Simulation summary

- Li<sub>3</sub>Ag<sub>9</sub>Au<sub>4</sub>Te<sub>8</sub> (#5): r2SCAN+rVV10 bulk modulus B 43 GPa
- GdIr<sub>2</sub>GeSi (#107): DFT-r2SCAN maximum local magnetic moment 7.11 Bohr magnetons, magnetisation μ<sub>0M</sub> 0.00 T, abs((N_↑ − N_↓)/(N_↑ + N_↓)) at E<sub>F</sub> 0.0 %, magnetic energy difference ΔE = E<sub>other</sub> − E<sub>FM</sub> (lowest-energy other order) -25 meV per magnetic atom
- LiBeP (#129): r2SCAN+rVV10 net spin moment 0.00 μ_B/atom
- GeSi3O8 (C2), +1.6% uniaxial strain along [010], other dimensions held: HSE06@PBE calculated minimum direct band gap 6.809 eV
- AlWCN (#156): DFT-PBEsol lowest zone-center optical phonon frequency (negative if imaginary) 141.4 cm^-1
- elpasolite Cs<sub>2</sub>NaYBr<sub>6</sub>: r2SCAN+rVV10 ΔH<sub>f</sub> -2.11 eV/atom
- BeTiSi (#194): PET-OMAD-S (machine-learned potential) bulk modulus B 126 GPa
- aluminum (#225), (110)-plane biaxial strain: -0.5%: RPBE density of states within about 0.2 eV of the Fermi energy 0.412 states/eV per atom, mean Fermi speed 14.36 10⁵ m/s, polarization-averaged intraband plasma energy 12.47 eV, (ρλ)_avg over directions 5.045 10⁻¹⁶ Ω m² [experiment: unstrained Al (Fm-3m): plasma energy = 12.5 eV (Drude fit to optical data), product of resistivity and mean free path = 7.6 10⁻¹⁶ Ω m² (single crystal, by Fuchs' model, residual resistivity against thickness)]
- cubic boron arsenide (#216), biaxially strained by +3% in the (001) plane, cell otherwise fixed: GLLB-SC hole effective mass (harmonic mean over directions) 0.215 m0
- AlAuO<sub>12</sub>Sb<sub>4</sub> (P2/m), neutral vacancy on the Sb sublattice (site 1 of 2), 36-atom cell, from the pure elements: r2SCAN+SOC (remark: doubtful: it includes the strain energy of another functional's geometry) formation energy E<sub>f</sub> 5.43 eV
- ordered Zr<sub>0.75</sub>Hf<sub>0.25</sub>O<sub>2</sub> (#115), (001)-plane biaxial strain: +1%: DFT-PBEsol (remark: doubtful) hole effective mass (harmonic mean over directions) 1.450 m0
- zinc-blende indium phosphide, (111)-plane biaxial strain: +2%: DFT-PBEsol lowest zone-center optical phonon frequency (negative if imaginary) 281.5 cm^-1, lattice thermal conductivity at 300 K, averaged over x, y and z 59.06 W m-1 K-1, lattice thermal conductivity perpendicular to the c axis at 300 K 58.38 W m-1 K-1, c-axis phonon thermal conductivity κ<sub>ph</sub> at T = 300 K 60.44 W m-1 K-1, average κ<sub>L</sub> at 300 K (isotopically pure) 59.57 W m-1 K-1 [experiment: unstrained InP (cubic, F-43m): thermal conductivity = 70 W/(m K); unstrained InP (zincblende, F-43m): thermal conductivity = 0.7 W/(cm K) (300 K)]
- ordered In<sub>0.5</sub>Al<sub>1.5</sub>O<sub>3</sub> (#8), (001)-plane biaxial strain: -1%: HSE06@PBE calculated minimum direct band gap 5.072 eV
- Cd<sub>2</sub>Ti<sub>4</sub>N<sub>3</sub> (#166): DFT-r2SCAN net spin moment 0.00 μ_B/atom
- K<sub>3</sub>Mg<sub>2</sub>B<sub>11</sub>P<sub>14</sub> (#4): r2SCAN+rVV10 ΔH<sub>f</sub> -0.53 eV/atom
- Rb<sub>4</sub>Br<sub>3</sub>F (#221): DFT-PBEsol theoretical density 3.372 g/cm3, mean nearest-neighbour (NN) spacing 3.331 angstrom, unit cell dimension a 6.663 angstrom, average bond length from F to its 6 closest atoms 3.331 angstrom, average bond length from Br to its 6 closest atoms 3.331 angstrom